Calculated properties

Ni-Ag-Sn compound NiAg2Sn4 [C2/m, No. 12] by PET-OMat-S (machine-learned potential) -> volume per atom 22.0 Å^3/atom
Ni3Sb2 [Ibam] by DFT (PBEsol) -> volume per atom 15.4 Å^3/atom
calcium yttrium silver telluride (CaYAgTe3) [Cmcm, No. 63] by DFT (PBEsol) -> volume per atom 28.2 Å^3/atom
Ca-Mg-Ga compound Ca2MgGa7 [P-4m2, No. 115] by r2SCAN meta-GGA -> volume per atom 20.2 Å^3/atom
SrGa2I6 [R3] by r²SCAN+rVV10 -> volume per atom 41.4 Å^3/atom
Cs2Sn2WN4 [R-3] by r²SCAN+rVV10 -> volume per atom 24.8 Å^3/atom
Ca5P3F [P63/mcm] by r2SCAN meta-GGA -> volume per atom 21.2 Å^3/atom
lithium manganese titanium oxide (LiMn2TiO6) [P1, No. 1] by r²SCAN+U -> volume per atom 9.8 Å^3/atom
plumbic oxide [Pnnm, No. 58] by SevenNet-l3i5 (machine-learned potential) -> volume per atom 14.7 Å^3/atom; vs expt.: PbO2 (P42/mnm): volume = 13.88 Å³/atom (diffraction)
barium magnesium uranium oxide (Ba3MgU2O9) [P-3m1, No. 164] by r²SCAN+U -> volume per atom 15.7 Å^3/atom
K5TlCl6 [C2/m] by r²SCAN+rVV10 -> volume per atom 30.6 Å^3/atom
CBrN [Pmmn, No. 59], at 4 GPa by HSE06+D3 -> volume per atom 18.0 Å^3/atom